Simulation summary

[EAM (force field)] Ni4Au (R-3m), at 2 GPa (remark: without LO-TO splitting): top zone-centre optical mode = 296 cm^-1
[r²SCAN] KNaCdSiS2Se2 (P1) (remark: without LO-TO splitting): top zone-centre optical mode = 531 cm^-1
[PET-OMAD-S (machine-learned potential)] Zr5In3 (Cmmm) (remark: without LO-TO splitting): top zone-centre optical mode = 199 cm^-1
[SevenNet-0 (machine-learned potential)] HfCrSi2C4 (P3m1), using the HfMoSi2C4 cell parameters (remark: without LO-TO splitting): top zone-centre optical mode = 760 cm^-1
[r²SCAN] Ga2S2Te (I41md), under uniaxial strain of +3% in the [100] direction, other dimensions fixed (remark: without LO-TO splitting): top zone-centre optical mode = 377 cm^-1
[MACE-MPA-0+D3(BJ) (machine-learned potential)] Mg2CdI6 (C2/m) (remark: without LO-TO splitting): top zone-centre optical mode = 243 cm^-1
[HSE06+D3(BJ)] PbZnBr2I2 (C2/m) (remark: without LO-TO splitting): top zone-centre optical mode = 151 cm^-1
[PBEsol] B3 aluminum antimonide, +1% uniaxial strain parallel to [110] (remark: without LO-TO splitting): top zone-centre optical mode = 311 cm^-1 [experimental value: unstrained AlSb (F-43m): highest zone-centre phonon 319 cm⁻¹ (infrared reststrahlen reflectivity)]
[r2SCAN+rVV10] LiMnCl6 (C2/m), on the lattice of LiTcCl6 (remark: without LO-TO splitting): top zone-centre optical mode = 373 cm^-1
[HSE06] Cr2Ni (Fmmm) (remark: without LO-TO splitting): top zone-centre optical mode = 342 cm^-1
[PBEsol] Cs3Rb2CuSb2 (R-3m), sheared by +3% between the [0001] and [11-20] axes (remark: without LO-TO splitting): top zone-centre optical mode = 235 cm^-1
[r2SCAN0] cubic barium titanate (Pm-3m) (remark: without LO-TO splitting): top zone-centre optical mode = 490 cm^-1 [experimental value: BaTiO3 (tetragonal perovskite, P4mm): highest zone-centre phonon 520 cm⁻¹ (powder, 300 K, Raman spectroscopy)]